| Formula | Symmetry | Case | Functional | Bulk modulus B [GPa] | lab value |
|---|---|---|---|---|---|
| alpha-lead fluoride | Pnma | - | r²SCAN | 52 | bulk modulus 72 GPa (cotunnite (alpha), powder, 300 K, x-ray diffraction in diamond anvil cell) |
| Ti8GaC4 | I4/m | - | GGA-PBEsol | 153 | - |
| θ-alumina | - | - | r²SCAN | 205 | Al2O3 (R-3c): bulk modulus 250 GPa (ceramic, hot-pressed, density 3.92 g/cm3, ultrasonic velocity) |
| red lead | Pbam | - | r²SCAN | 43 | - |
| MnPd9Al2 | P4/mmm | - | r²SCAN | 175 | - |
| Y3PdNiCuGa3 | P-6 | using the Y3PdNiCuAl3 cell parameters | r²SCAN | 88 | - |
| BaY5Bi6 | C2/m | - | r2SCAN+rVV10 | 53 | - |
| PdAu5Bi4 | I4 | - | r²SCAN | 84 | - |
| ordered TiPtGe0.5Si0.5 | R3m | - | LDA | 183 | - |
| GdCrB4 | Pbam | - | r²SCAN | 199 | - |
| Hf2Cd | I4/mmm | - | r²SCAN | 94 | - |
| ordered CdSe0.5Te0.5 | P-4m2 | - | r²SCAN | 46 | - |
| ScTaIr2Sb2 | Pmn21 | - | r²SCAN | 162 | - |
| YbMgAu | Pnma | - | r²SCAN | 62 | - |
| La6SbAs2Te3 | C2/m | - | r2SCAN+rVV10 | 63 | - |
| Ni5AlSi | P4/mmm | - | r²SCAN | 196 | - |
| RhIrO4 | Cmmm | - | r²SCAN | 276 | - |
| ordered YMg0.5Zn1.5Ga2 | P-4m2 | - | r²SCAN | 80 | - |
| ordered Sr2.5Ca0.5MgAg2 | I4/mmm | - | SevenNet-l3i5 (machine-learned potential) | 24 | - |
| barium dititanate | Pmmn | - | GGA-PBEsol | 63 | - |
| Hf4Ru7Ge6 | Im-3m | - | r²SCAN | 210 | - |
| Ca6HfS8 | Fm-3m | - | PET-OMAD-S (machine-learned potential) | 55 | - |
| Ag2ZnGeTe4 | I-4 | - | r2SCAN+rVV10 | 49 | - |
| Hf3V4O16 | P-4m2 | no spin | r2SCAN+U | 167 | - |